According to PET-OMAD-S (machine-learned potential), Rb2MgI4 [I4/mmm] has a formation energy of -1.42 eV/atom.
At the r2SCAN+U+rVV10 level, Ag6CuCl12 [P-1] shows a formation energy of -0.55 eV/atom.
According to r2SCAN, RbMnAsO [Pmc21] has a formation energy of -1.05 eV/atom.
According to r2SCAN, CoZnSn [Cmcm] has a formation energy of 0.05 eV/atom.
According to r2SCAN, Pt6Cu2Zn [Fmmm] has a formation energy of -0.23 eV/atom.
According to r2SCAN, Ni9Ge2S2 [I-4m2] has a formation energy of -0.30 eV/atom.
At the r2SCAN+rVV10 level, Sr8As5Br [I-4] shows a formation energy of -1.52 eV/atom.
According to r2SCAN, HfTiAs [Pnma] has a formation energy of -1.00 eV/atom.
At the r2SCAN+D4 level, Ta5O11Cl2 [Amm2] shows a formation energy of -2.86 eV/atom.
At the r2SCAN level, WZn6 [Fm-3m] shows a formation energy of 0.03 eV/atom.
According to rev-vdW-DF2, Ge3Sb2Se3Te3 [R3m] has a formation energy of -0.15 eV/atom.
At the GAM level, YCd2Al2 [I4/mmm] shows a formation energy of 0.20 eV/atom.
According to MACE-MPA-0 (machine-learned potential), Au8Zn2Sn [C2/m] has a formation energy of -0.11 eV/atom.
According to r2SCAN+rVV10, C7H15NO4 [P21] has a formation energy of -0.44 eV/atom.
According to HSE06, ScPd [Pm-3m] has a formation energy of -0.99 eV/atom. Experiment gives it a formation enthalpy of -179 kJ/mol.
At the r2SCAN level, RhPSe [P21/c] shows a formation energy of -0.73 eV/atom.
At the r2SCAN level, Sc3Ni2 [R-3] shows a formation energy of -0.35 eV/atom.
At the r2SCAN level, Zr5Zn4 [P63/mcm] shows a formation energy of -0.23 eV/atom.
At the HSE06 level, CoRh6Pd [P4/mmm] (remark: doubtful: it includes the strain energy of another functional's geometry) shows a formation energy of 0.00 eV/atom.
At the r2SCAN level, Cu2CoSe4 [Imma] shows a formation energy of -0.22 eV/atom.
According to r2SCAN+rVV10, BiZr2O2 [I4/mmm] has a formation energy of -2.43 eV/atom.
At the r2SCAN+rVV10 level, TlAuPaTe4 [P21/m] shows a formation energy of -0.56 eV/atom.
According to r2SCAN+rVV10, Ba4InTe5 [I4] has a formation energy of -1.68 eV/atom.
At the SCAN level, Al3BiTe2 [I4/mmm] (remark: doubtful: it includes the strain energy of another functional's geometry) shows a formation energy of -0.10 eV/atom.